Calculated properties

Compound; Symmetry; System; experiment; Method; Average volume per atom [Å^3/atom]
Sr6In2P; P21/c; -; -; r2SCAN; 40
ZnCd3S2Te2; Cm; -; -; PBEsol; 27
C6H8N2O2; P21/c; (001) plane strained biaxially by +2.4%; unstrained C6H8N2O2 (P21/c): volume 9.13 Å³/atom (100 K, diffraction); r2SCAN+D3(BJ); 9
InBr3; R-3m; -; InBr3 (C2/m): volume 30.33 Å³/atom (diffraction); r2SCAN; 44
heazlewoodite-type Ni3Se2; -; -; volume 15.22 Å³/atom (diffraction); r2SCAN; 15
V5Ni; P2/m; -; -; BEEF-vdW; 13
BaAgIn2Ge; Imm2; -; -; PBEsol; 25
Fe3Ni5; R-3m; -; -; r2SCAN; 11
Ni5Ag; P4/mmm; -; -; PET-OMat-S (machine-learned potential); 12
ZrCu2Sb; P63/mmc; -; -; HSE06; 17
TiPtCu4; F-43m; -; -; PBEsol; 12
CaMgAgAuZn; C2221; -; -; PBEsol; 21